Calculations on ScVSi [P4/nmm] with MACE-MPA-0 (machine-learned potential) yield a volume of 16.8 Å³/atom. Calculations on NbAuZnGa [Pmmm] with r²SCAN yield an elastic constant (C11) of 214 GPa, an elastic constant (C12) of 125 GPa, an elastic constant (C13) of 109 GPa, an elastic constant (C22) of 238 GPa, an elastic constant (C23) of 124 GPa and an elastic constant (C33) of 207 GPa. With r2SCAN with HSE06 band edges, we obtain for B on C's site in Mg2C3 [Pnnm] (site 2a at 0 0 0, in the growth that favours it most) (remark: further charges may be stable) a formation energy with Fermi level at valence band top (charge +1) of 1.41 eV, a formation energy with Fermi level at valence band top (charge 0) of 0.81 eV and a formation energy with Fermi level at valence band top (charge -1) of 1.62 eV. Calculations on Br substituting for S (site 1 of 4) in Bi5SbS4Te5 [P3m1] (1 in 12) with PET-OMat-S+D3(BJ) (machine-learned potential) yield a substitution energy of -0.31 eV. With GGA-PBEsol, we obtain for ZrCuGa2 [P4/nmm] a lowest optical phonon at the zone centre (negative if imaginary) of 71.44 cm⁻¹. With r²SCAN, we obtain for NiAs on a 3C-SiC (110) substrate an interface energy of 2.02 J/m². With SevenNet-l3i5 (machine-learned potential), we obtain for VPd6Cu2 [C2/m] a volume of 14.4 Å³/atom. Calculations on Fm-3m Al(110) on R-3m NaHoS2(10-14), fit 2 with r2SCAN+rVV10 with HSE06 band edges (remark: this method failed a lab check: a barrier's change between two metals on one substrate; 4f levels left out) yield an electron barrier of 0.590 eV and a hole barrier of 2.52 eV. With r²SCAN, we obtain for MgTaRhIr [F-43m] a nearest neighbours (Mg–Ir) of 2.71 Å, a nearest neighbours (Mg–Rh) of 2.71 Å and a nearest neighbours (Ta–Rh) of 2.71 Å. With r²SCAN, we obtain for Na2CaMoO4 [Pmn21] a magnetic moment of 0.00 μB/atom. With AM05, we obtain for Ca6Mg2N [Fm-3m] a computed band gap of 0.00 eV. Calculations on Ga on N's site in wurtzite GaN [P63mc] (in the growth that favours it most) with r2SCAN with HSE06 band edges (remark: further charges may be stable) yield a formation energy with Fermi level at valence band top (charge +2) of 3.00 eV, a formation energy with Fermi level at valence band top (charge +1) of 4.15 eV, a formation energy with Fermi level at valence band top (charge 0) of 6.25 eV and a formation energy with Fermi level at valence band top (charge -1) of 8.65 eV. With HSE, we obtain for SrDy2S4 [Pnma] (remark: 4f levels left out) a computed least direct gap of 2.69 eV. Calculations on Sr3YAl8 [R3m] with r²SCAN yield an elastic constant (C11) of 118 GPa, an elastic constant (C12) of 28.9 GPa, an elastic constant (C13) of 29.4 GPa, an elastic constant (C33) of 118 GPa, an elastic constant (C44) of 45.1 GPa and an elastic constant (C14) of 1.5 GPa. Calculations on n-type carriers in YSc(BO3)2 [R-3] with HSE06 with spin–orbit coupling yield a Seebeck coefficient at 600 K (doping 1e+18 per cm³) of -731 μV/K, a Seebeck coefficient at 600 K (doping 1e+19 per cm³) of -532 μV/K, a Seebeck coefficient at 600 K (doping 1e+20 per cm³) of -336 μV/K and a Seebeck coefficient at 600 K (doping 1e+21 per cm³) of -151 μV/K. Calculations on manganese(II) molybdate (MnMoO4) [Pnma] with HSE yield a volume of 14.6 Å³/atom. As measured, MnMoO4 (C2/m) has a volume of 14.23 Å³/atom (diffraction). With HSE06 with spin–orbit coupling, we obtain for holes in Rb2NaBiF6 [Fm-3m] (remark: The holes are so heavy that they may hop rather than move in bands, which the calculation assumes) a Seebeck coefficient at 300 K (doping 1e+18 per cm³) of 806 μV/K, a Seebeck coefficient at 300 K (doping 1e+19 per cm³) of 608 μV/K, a Seebeck coefficient at 300 K (doping 1e+20 per cm³) of 409 μV/K and a Seebeck coefficient at 300 K (doping 1e+21 per cm³) of 207 μV/K. With r²SCAN, we obtain for Ta4NiAs [I422] a formation energy of -0.43 eV/atom. With r²SCAN, we obtain for In3Al2N5 [Pna21] a density of 5.88 g/cm³ and a cohesive energy of 4.53 eV/atom. With RPA@r2SCAN, we obtain for RhCu5 [P4/mmm] an energy relative to the C2/m structure of 19.86 meV/atom. Calculations on the Cl_S defect in AsSF [P21/m] with r2SCAN+rVV10 with HSE06 band edges yield an emission width at 300 K (hole capture at charge -1) of 0.48 eV. Calculations on the MgHg2Zn2Te5(100) surface [I-4m2] (6.7-Å-thick slab) with r²SCAN yield a surface energy of 0.27 J/m2. Calculations on Mg3VRh4 [P4/mmm] with r²SCAN yield a magnetic moment of 0.00 μB/atom. Calculations on Zr3Ni20B6 [Fm-3m] with r²SCAN yield a mean Bader basin volume (Zr) of 11.8 Å³, a mean Bader basin volume (Ni) of 10.9 Å³ and a mean Bader basin volume (B) of 7.5 Å³. Calculations on Cu2ZnSnSeS3 [P1] with r2SCAN with HSE06 band edges yield a p type limit above valence band of 0.13 eV and a n type limit below conduction band of 0.45 eV. With BEEF-vdW, we obtain for the Rh2ZnGe(110) surface [P4/mmm] (6.4-Å-thick slab) (remark: doubtful: it includes the strain energy of another functional's geometry) a surface energy of 1.11 J/m2. With r²SCAN, we obtain for MoFe [R-3m] a states at the Fermi level of 0.93 per eV per atom. Calculations on HfZrSeS5 [Pm] with r2SCAN+rVV10 shifted to the HSE06 gap yield a refractive index at 589 nm (perpendicular to the ab plane) of 2.80, a refractive index at 589 nm (along b) of 3.15 and a refractive index at 589 nm (along a) of 3.35. With r2SCAN with HSE06 band edges, we obtain for Tl on AlGaAs2(001) (remark: this method failed a lab check: a barrier's change between two contacts on one III–V crystal; this method failed a lab check: a barrier's change between two nitrides or other such compounds on Si or Ge) an electron barrier of 1.16 eV and a hole barrier of 0.574 eV. With r2SCAN+U, we obtain for Sr2MnHfO6 [C2/m] (temperature: 300 K) a frequency below which heat is carried (50%) of 117 cm-1 and a frequency below which heat is carried (90%) of 375 cm-1. With r²SCAN, we obtain for YbNi3 [R-3m] a resistivity times mean free path along worst axis of 17.3 ×10⁻¹⁶ Ω m² and a spin polarisation of current of 44 %. Calculations on the Zn4Se3S(110) surface [P-43m] (outermost layer Zn2Se2, subsurface Zn2SeS, from the bulk band edges) with HSE yield a surface ionization energy of 6.43 eV.